DFT results

| crystal | symmetry | system | theory | remark | result | experiment |
|---|---|---|---|---|---|---|
| YScGe2 | Amm2 | - | r²SCAN | - | transport spin polarisation Pt (negative for minority spin) 0.0 %; ħω_p (minimum over directions) 2.07 eV; ħω_p (largest principal component) 5.58 eV; ρ0λ 17.4 10⁻¹⁶ Ω m²; ρλ product along the best axis 8.0 10⁻¹⁶ Ω m²; worst-axis ρλ product 62.1 10⁻¹⁶ Ω m² | - |
| L12 ZnPt3 | Pm-3m | - | optB88-vdW | doubtful | N(E) within ~0.2 eV of EF 0.988 states/eV per atom; Fermi-surface average of vF 3.787 10⁵ m/s | - |
| antifluorite Rb2S | Fm-3m, #225 | +1.6% biaxial strain in the (001) plane | PBEsol | - | shear modulus (VRH average) 7.94 GPa; E_VRH 20.55 GPa; E_strain 1.053 meV atom⁻¹; mean in-plane stress (negative in compression) 0.549 GPa; Poisson's ratio from the Hill-averaged bulk and shear moduli 0.294 | - |
| SnPb3Te4 | Pm-3m, #221 | - | PET-OMAD-S (machine-learned potential) | - | shear modulus (VRH average) 20.96 GPa; E_VRH 54.24 GPa; highest phonon frequency at q = 0 for the cell used in the calculation 78.99 1/cm; mixing enthalpy with respect to Fm-3m PbTe and Fm-3m SnTe 3.310 meV atom⁻¹; Poisson's ratio from the Hill-averaged bulk and shear moduli 0.294; isotropic aggregate VP 3.017 km/s | - |
| CaSn2Sb2 | P-3m1, #164 | - | PET-OMAD-S (machine-learned potential) | - | minimum optical phonon frequency ω_min at the Γ point (imaginary modes negative) 50.26 1/cm | - |
| ordered Hg0.5Zn0.5Te | R3m, #160 | - | PBEsol | - | shear modulus (VRH average) 17.61 GPa; E_VRH 46.73 GPa; C11 71.14 GPa; C12 32.44 GPa; C13 29.61 GPa; C33 79.79 GPa | - |
| BaNiO3-type BaTiS3 | - | - | r2SCAN+rVV10 | - | density ρ 4.10 g/cm³; cohesive energy per atom 5.24 eV/atom; electronic density of states at the Fermi level N(EF) 0.063 per eV per atom | - |
| B8P3N5 | Cm | - | GFN1-xTB (tight binding) | - | empirical Vickers hardness estimate 31.89 GPa; isotropic aggregate VP 13.00 km/s; shear sound speed (polycrystalline) 8.131 km/s; θD from elastic constants 1328 K | - |
| TeOBrCl3 | P1, #1 | - | HSE06 | - | theoretical band gap 2.85 eV | - |
| Ga2AlP3 | I-4m2 | - | HSE06@PBE | - | theoretical smallest direct gap 2.496 eV | - |
| Cs6AgSbTe | Imm2 | - | r2SCAN+rVV10 | - | density ρ 3.66 g/cm³; E_compound − E_competing phases 88 meV atom⁻¹; cohesive energy per atom 2.05 eV/atom | - |
| Hf2Ge2Te5Se | P3m1, #156 | - | r2SCAN+rVV10 | - | E_compound − E_competing phases 33 meV atom⁻¹; cohesive energy per atom 4.34 eV/atom; electronic density of states at the Fermi level N(EF) 0.17 per eV per atom | - |
| SrCd(TeO3)2 | P1 | - | r²SCAN | - | ε∞ (r2SCAN) 4.02 | - |
| Sc(OH)2Br | C2/m, #12 | - | r2SCAN+rVV10 | - | density ρ 3.04 g/cm³; E_compound − E_competing phases 24 meV atom⁻¹; cohesive energy per atom 4.75 eV/atom | - |
| Zn2SnON2 | Cmc2_1, #36 | - | r²SCAN | - | density ρ 6.29 g/cm³; E_compound − E_competing phases 8 meV atom⁻¹; cohesive energy per atom 3.70 eV/atom | - |
| YZr3N5 | Cm, #8 | - | HSE06 | - | theoretical band gap 2.72 eV | - |
| 4H-Ag | P63/mmc | -4.5% biaxial strain in the (0001) plane | PET-OMat-S (machine-learned potential) | - | E_strain 42.06 meV atom⁻¹; mean in-plane stress (negative in compression) -9.687 GPa | - |
| RbHgSeBr | C222_1, #20 | - | r2SCAN+rVV10 | - | heat of formation -1.06 eV/atom | - |
| (001)-oriented CrSi surface | P2_13, #198 | 4.5 Å film | PBEsol | doubtful | WF 4.66 eV | CrSi (P213): work function = 3.47 eV (298 K) |
| CsLaS2 | R-3m, #166 | - | PET-OMAD-S (machine-learned potential) | - | shear modulus (VRH average) 17.41 GPa; E_VRH 45.41 GPa; highest phonon frequency at q = 0 for the cell used in the calculation 221.0 1/cm; Poisson's ratio from the Hill-averaged bulk and shear moduli 0.304; isotropic aggregate VP 3.734 km/s; shear sound speed (polycrystalline) 1.981 km/s | - |
| TiMn2Pt4Ga | Cmmm, #65 | - | PBE | - | theoretical band gap 0.00 eV | - |
| HfGeTe4 | Cmc2_1, #36 | - | r2SCAN+rVV10 with independent particles and r2SCAN+rVV10's gap | - | independent-particle electronic dielectric constant 14.64; spread of the absorption onset energy E_onset between polarisations 0.34 eV | - |
| AlMo | Cmmm, #65 | - | PBE | - | N(E) within ~0.2 eV of EF 0.579 states/eV per atom; Fermi-surface average of vF 6.029 10⁵ m/s | - |
| LiMn2FeO4 | Pmn21 | - | r²SCAN | - | density ρ 4.14 g/cm³; E_compound − E_competing phases 17 meV atom⁻¹; cohesive energy per atom 4.94 eV/atom | - |
| diamond cubic Si | Fd-3m, #227 | - | HSE06@PBE | doubtful: the step to a band edge, which was taken from another method's bands, may not hold here | theoretical maximum gap around the Fermi energy 1.174 eV; theoretical gap between the highest occupied and lowest unoccupied levels 1.174 eV | band gap = 1.11 eV (cubic) |
| InGa2P2As | P3m1, #156 | - | GFN1-xTB (tight binding) | - | shear modulus (VRH average) 32.65 GPa; E_VRH 84.54 GPa; C11 114.7 GPa; C12 46.02 GPa; C13 41.21 GPa; C33 131.0 GPa | - |
| Cs2HgPdF6 | I4/mmm, #139 | - | r²SCAN | - | density ρ 5.89 g/cm³; E_compound − E_competing phases 12 meV atom⁻¹; cohesive energy per atom 3.28 eV/atom | - |
| Ba3Al2N4 | Pnna | - | r²SCAN | - | net magnetization 0.00 Bohr magnetons per atom | - |
| HoNiO3 | Pnma | - | PBE | - | V/N 10.7 Å^3/atom | volume = 10.60 Å³/atom (diffraction) |
| P2NH3S2 | P1, #1 | - | HSE06 | - | theoretical band gap 3.32 eV | - |
| Rh6InGe4 | P-6m2 | - | PBE | - | density ρ 9.89 g/cm³; E_compound − E_competing phases 21 meV atom⁻¹; cohesive energy per atom 5.16 eV/atom; electronic density of states at the Fermi level N(EF) 0.44 per eV per atom | - |
| NiAs2 | Pbca, #61 | - | r²SCAN | - | V/N 16.0 Å^3/atom | volume = 16.03 Å³/atom (diffraction) |